DFT results

Task: estimate the r2SCAN meta-GGA result for Ca2GeN2Rh2Si in #99 (periodic 1/1 multilayer).
Answer: volume per atom 16.1 A^3/atom

Q: What does r2SCAN meta-GGA give for AuLa2Si in #11?
A: The volume per atom is 27.3 A^3/atom.

Q: What does r2SCAN meta-GGA give for barium metaniobate (BaNb2O6) in #55?
A: The volume per atom is 13.9 A^3/atom.
Experiment gives BaNb2O6 (P21/c) a volume of 13.86 Å³/atom (diffraction).

Q: What does GGA-PBEsol give for Sr2ThLi2Se5 in C2/m?
A: The volume per atom is 25.4 A^3/atom.

Task: estimate the r2SCAN meta-GGA result for RaTcF6 in R-3m.
Answer: volume per atom 16.0 A^3/atom

Task: estimate the r2SCAN meta-GGA result for SrW4Ge in P-6m2.
Answer: volume per atom 19.5 A^3/atom

Task: estimate the r2SCAN meta-GGA result for AlFe2GaH12K2 in #5 (+1.5% (001) biaxial strain).
Answer: volume per atom 10.6 A^3/atom

Task: estimate the HISS result for Bi4Cd2GeSi in #82 (P = 3 GPa).
Answer: volume per atom 31.5 A^3/atom

Q: What does r2SCAN meta-GGA give for ScMn2B6 in Immm?
A: The volume per atom is 8.7 A^3/atom.

Task: estimate the GGA-PBEsol result for C2MoTa in #123.
Answer: volume per atom 10.5 A^3/atom

Task: estimate the r2SCAN meta-GGA result for AgSnZr in #186.
Answer: volume per atom 20.7 A^3/atom

Q: What does r2SCAN+rVV10 give for nitrosyl fluoride (NOF) in #62?
A: The volume per atom is 12.9 A^3/atom.

Task: estimate the r2SCAN meta-GGA result for La2Pd5Sn3 in Ibam.
Answer: volume per atom 21.9 A^3/atom

Q: What does rev-vdW-DF2 give for CdInKSb2 in #62?
A: The volume per atom is 34.2 A^3/atom.

Q: What does r2SCAN meta-GGA give for InNiS2 in #9?
A: The volume per atom is 20.6 A^3/atom.

Q: What does r2SCAN+rVV10 give for C11H11ClN2O6S in #2?
A: The volume per atom is 9.7 A^3/atom.

Task: estimate the EAM (force field) result for CoPt7 in #139 (+0.8% (001) biaxial strain).
Answer: volume per atom 14.6 A^3/atom

Q: What does HSE06+D3 give for skippenite (Bi2TeSe2) in R-3m?
A: The volume per atom is 28.9 A^3/atom.
In the lab, Bi2TeSe2 (R-3m) shows a volume of 29.43 Å³/atom (diffraction).

Q: What does GGA-PBEsol give for BiO3Sr in #12?
A: The volume per atom is 15.5 A^3/atom.
When BiO3Sr (P21/c) is measured, the volume is 15.38 Å³/atom (diffraction).

Q: What does PET-OMat-S+D3(BJ) (machine-learned potential) give for C6H2F4 in P21/c (at 2 GPa)?
A: The volume per atom is 10.2 A^3/atom.
In experiments on C6H2F4 (P21/c) at ambient pressure, the volume is 11.81 Å³/atom (173 K, diffraction).

Task: estimate the MACE-MPA-0 (machine-learned potential) result for GaInMg3O6 in #160.
Answer: volume per atom 12.2 A^3/atom

Q: What does rev-vdW-DF2 give for GaLu3N in #221?
A: The volume per atom is 19.2 A^3/atom.

Q: What does r2SCAN meta-GGA give for AlCZr2 MAX phase?
A: The volume per atom is 17.4 A^3/atom.

Q: What does r2SCAN+rVV10 give for PTe in #63?
A: The volume per atom is 24.6 A^3/atom.

Task: estimate the r2SCAN meta-GGA result for Rh2TeY5 in #140.
Answer: volume per atom 25.4 A^3/atom

Task: estimate the HSE06 hybrid DFT result for TiZrSn2P2 in P4mm.
Answer: volume per atom 19.7 A^3/atom

Q: What does r2SCAN+rVV10 give for IPb2Sb in #166?
A: The volume per atom is 35.6 A^3/atom.

Task: estimate the DFT-LDA result for Cl6CsIrRb2 in #87.
Answer: volume per atom 29.3 A^3/atom

Task: estimate the r2SCAN meta-GGA result for As4O11Yb4 in #1.
Answer: volume per atom 14.3 A^3/atom

Q: What does PET-MAD-S 1.6 (machine-learned potential) give for ScBiO3 in Cc?
A: The volume per atom is 13.7 A^3/atom.
In the lab, ScBiO3 (C2) shows a volume of 13.73 Å³/atom (diffraction).

Q: What does r2SCAN+SOC give for Al3Cu2Pt in #65?
A: The volume per atom is 13.6 A^3/atom.

Task: estimate the r2SCAN meta-GGA result for NiAsF in P2/m.
Answer: volume per atom 14.3 A^3/atom